Values from experiment

composition	cell volume (experimental) [Å³]
Mg3Sb2 (α, La2O3 type, P-3m1, Z = 1)	131.7
Cr2O3 (R-3c, hexagonal axes, 30 atoms per cell, 298 K, diffraction)	289.3